formula; symmetry; functional; compression modulus [GPa]; expt.
iron cobalt boride (Fe3CoB4); Pm, #6; r²SCAN; 238; -
potassium lead sulfide (KPb4S5); C2/m, #12; r2SCAN+rVV10; 50; -
zircon-type ZrSiO4; -; GGA-PBEsol; 220; bulk modulus = 230 GPa (zircon, tetragonal, earlier measurement)
thorium beryllium silicide (ThBeSi); P6_3/mmc, #194; r²SCAN; 116; -
Mg10PtBi4; I4/m; r2SCAN+rVV10; 43; -
thorium zirconium fluoride (ThZr2F12); C2/m, #12; r²SCAN; 107; -
tungsten molybdenum selenide (WMo3Se8); P-6m2, #187; r2SCAN+rVV10; 51; -
Y2Pt2Ag; P4/mbm; r²SCAN; 106; -
Y3Pd2Zn9; Immm; r²SCAN; 95; -
Hf4Si3As5; Pm; r²SCAN; 126; -
hafnium tantalum aluminum carbide (Hf4Ta2AlC5); P6_3/mmc, #194; r²SCAN; 225; -
K2(H6TeO6)(NO3)2·2H2O; P2_1/c, #14; r²SCAN; 24; -